GaZn<sub>3</sub>Rh<sub>4</sub> (I4/mmm, #139) | r²SCAN | calculated band gap: 0.0 eV
Al<sub>2</sub>SeS (Pmn2<sub>1</sub>, #31) | DD-r2SCANH | calculated band gap: 2.9 eV
Sn<sub>4</sub>Co<sub>3</sub> (R-3m, #166) | r²SCAN | calculated band gap: 0.0 eV
Hf2ON2 (C2/m) | HSE06 | calculated band gap: 2.9 eV
LaYH4 (R-3m) | HSE06 | calculated band gap: 0.0 eV
UK<sub>5</sub>Br<sub>8</sub> (I-4, #82) | HSE06 | calculated band gap: 3.5 eV
Cd3In3As2PSe3 (Pmm2) | HSE06 | calculated band gap: 0.9 eV
CrTlF<sub>6</sub> (R-3, #148), +1.5% biaxial strain in the (0001) plane | PBEsol+DMFT | calculated band gap: 2.9 eV
In4SnC2S (P-6m2) | PBEsol | calculated band gap: 0.0 eV
calcite-type nickel carbonate | GW (G0W0@r2SCAN) | calculated band gap: 5.4 eV
scheelite-type lead tungstate (I4<sub>1</sub>/a, #88) | HSE06 | calculated band gap: 4.6 eV [observed: band gap = 4.7 eV (thermoluminescence and photocurrent)]
ZnScMg<sub>2</sub> (I4/mmm, #139), (100) surface, 4.5 Å film | r²SCAN | calculated band gap: 0.0 eV
η-manganese(II) nitride, -1.6% uniaxial strain along [001] | LDA | calculated band gap: 0.0 eV
Sr<sub>2</sub>RbIO<sub>6</sub> (R-3, #148) | HSE06 | calculated band gap: 4.6 eV
Zn<sub>2</sub>PdBaSi (I4mm, #107), +1.5% shear strain between [110] and [001] | r2SCAN+D3(BJ)-ATM | calculated band gap: 0.0 eV
YGdO<sub>2</sub> (R-3m, #166) | HSE06 | calculated band gap: 0.0 eV